Calculations on Cu1 Hf1 Ir1 Ti1 (space group F-43m) with r2SCAN yield a volume of 15.9 Å³ per atom.
Calculations on C4 Nb3 Ti3 (space group P3m1) with HSE06 yield a volume of 12.8 Å³ per atom.
Calculations on Rh1 Sn1 Ti1 (space group P63/mmc) with r2SCAN+D3(BJ) yield a volume of 16.5 Å³ per atom.
Calculations on Au5 Pt1 Rb6 Sb3 Sn1 (space group Pm) with r2SCAN+rVV10 yield a volume of 32.4 Å³ per atom.
With r2SCAN, we obtain for As2 Cs1 P1 Zn4 (space group P4/mmm) a volume of 22.6 Å³ per atom.
Calculations on Ir3 Mg1 (space group Imm2) (at 3 gigapascals) with PBEsol yield a volume of 14.1 Å³ per atom.
Calculations on Ga1 Zn16 Zr2 (space group R3m) with r2SCAN yield a volume of 14.8 Å³ per atom.
Calculations on O1 Sb2 Yb4 (space group I4/mmm) with PBEsol yield a volume of 23.7 Å³ per atom.
With r2SCAN, we obtain for In2 Sn1 Ti1 (space group Pmma) a volume of 22.9 Å³ per atom.
With MACE-MPA-0+D3(BJ) (machine-learned potential), we obtain for LaFCl2 (space group R3m) a volume of 23.2 Å³ per atom.
Calculations on Ca3Ge2As4 (space group P21/c) with r2SCAN yield a volume of 24.6 Å³ per atom. Measurements on it find a volume of 24.41 Å³/atom (diffraction).
Calculations on Rh1 W1 (space group Pmma) with r2SCAN+SOC yield a volume of 14.6 Å³ per atom.
Calculations on Ag2 Cs1 K1 S4 Zr1 (space group P2) (biaxial ε_∥ = +1.2%, (010) plane) with PET-OMat-S (machine-learned potential) yield a volume of 29.8 Å³ per atom.
With HSE06, we obtain for Ac2 F4 Hf1 Ni2 Sb2 (space group P-3m1) a volume of 18.1 Å³ per atom.
With r2SCAN+rVV10, we obtain for Cl2 H1 U1 (space group P63/mmc) a volume of 21.4 Å³ per atom.
Calculations on Rh7SnBi2Te2 (space group C2/m) with r2SCAN yield a volume of 19.8 Å³ per atom.
With r2SCAN, we obtain for Zr2PdGe2 (space group P4/mbm) a volume of 17.9 Å³ per atom.
With PBEsol, we obtain for Co1 Ni3 Sn6 Y1 (space group Cm) (biaxial ε_∥ = -1%, (001) plane) a volume of 18.7 Å³ per atom.
Calculations on Cu1 Nd1 Se3 Sr1 (space group Cmcm) with r2SCAN+rVV10 yield a volume of 25.3 Å³ per atom.
Calculations on Co1 Hf1 Li1 Sn1 (space group F-43m) with r2SCAN yield a volume of 15.1 Å³ per atom.
Calculations on Li5 P1 S1 (space group P4/mmm) with rev-vdW-DF2 yield a volume of 14.1 Å³ per atom.
Calculations on Sc5RuAl4 (space group P4/mmm) with r2SCAN yield a volume of 18.6 Å³ per atom.
With r2SCAN, we obtain for Ca4Cu4SbAs3 (space group I4mm) (at 20 GPa) a volume of 16.7 Å³ per atom.
Calculations on Ga1 O1 P1 Zn1 (space group Pmc21) with r2SCAN yield a volume of 15.6 Å³ per atom.
With r2SCAN, we obtain for Ca1 Ga1 Pd1 Sn1 (space group R3m) a volume of 22.8 Å³ per atom.
With r2SCAN, we obtain for Al1 Ba1 Ge3 (space group Fmm2) a volume of 23.3 Å³ per atom.
With r2SCAN, we obtain for Al1 Cu7 (space group R-3m) a volume of 11.9 Å³ per atom.
Calculations on As1 Li1 Rb2 (space group Cmcm) with r2SCAN+rVV10 yield a volume of 33.1 Å³ per atom.
With r2SCAN, we obtain for B2 Ge1 Ir5 Mn2 (space group P4/mbm) a volume of 12.8 Å³ per atom.
With PBEsol, we obtain for Nb6PdAu (space group Pm-3) a volume of 17.1 Å³ per atom.
With r2SCAN, we obtain for Ta2CrSi6 (space group C222) a volume of 13.7 Å³ per atom.
With TM, we obtain for SbAlPAs (space group I41md) a volume of 19.7 Å³ per atom.